compound & symmetry & method & result & experimental value \\
\hline
Pb3O(BO3)F & Pbcm & r2SCAN+rVV10 & shear modulus 15.9 GPa; Young's modulus 42.6 GPa; Poisson ratio 0.34; density 8.16 g/cm³; hydrostatic bulk modulus 41.8 GPa; universal anisotropy index 0.44 & - \\
monoclinic BHf₂N₄Ti₃ & C2/m & DFT (r2SCAN) & shear modulus 182 GPa; Young's modulus 441 GPa & - \\
cubic AuNi₅Te₈ & F4̄3m & DFT (r2SCAN) & shear modulus 25.5 GPa; Young's modulus 69.0 GPa; Poisson ratio 0.36; density 7.84 g/cm³; hydrostatic bulk modulus 79.4 GPa; universal anisotropy index 0.07 & - \\
hexagonal Al₅InSr₅ & P6̄m2 & DFT (r2SCAN) & shear modulus 21.8 GPa; Young's modulus 54.5 GPa; Poisson ratio 0.25; density 3.55 g/cm³; hydrostatic bulk modulus 36.4 GPa; universal anisotropy index 0.17 & - \\
hexagonal C₂FKO₆Pb₂ & P6₃/mmc & r2SCAN+rVV10 & shear modulus 23.8 GPa; Young's modulus 63.0 GPa; Poisson ratio 0.32; density 5.94 g/cm³; hydrostatic bulk modulus 56.2 GPa; universal anisotropy index 0.53 & density = 5.807 g/cm³ (X-ray density) \\
tetragonal DyFS & P4/nmm & r2SCAN+rVV10 & shear modulus 67 GPa; Young's modulus 171 GPa & - \\
orthorhombic CNb₃Si & Cmcm & DFT (r2SCAN) & shear modulus 124 GPa; Young's modulus 316 GPa & - \\
gamma-CdH₂O₂ & - & DFT (r2SCAN) & shear modulus 20.9 GPa; Young's modulus 56.4 GPa; Poisson ratio 0.35; density 4.87 g/cm³; hydrostatic bulk modulus 63.3 GPa; universal anisotropy index 0.74 & density = 4814 kg/m³ (γ, 293 K); CdH2O2 (P-3m1): bulk modulus = 37.6 GPa (powder, 300 K, X-ray diffraction in a diamond anvil cell) \\
tetragonal CoMgO₂ & P4/mmm & r2SCAN+U+rVV10 & shear modulus 109 GPa; Young's modulus 273 GPa & - \\
tetragonal IrMn₂Ru & P4/mmm & DFT (r2SCAN) & shear modulus 129 GPa; Young's modulus 320 GPa; Poisson ratio 0.24; density 12.5 g/cm³; hydrostatic bulk modulus 208 GPa; universal anisotropy index 1.2 & - \\
CoBeB & Cc & DFT (r2SCAN) & shear modulus 137 GPa; Young's modulus 346 GPa & - \\
monoclinic B₃BaLiS₆ & Cc & DFT (r2SCAN) & shear modulus 10.1 GPa; Young's modulus 26.4 GPa; Poisson ratio 0.31; density 2.47 g/cm³; hydrostatic bulk modulus 19.9 GPa; universal anisotropy index 2.5 & - \\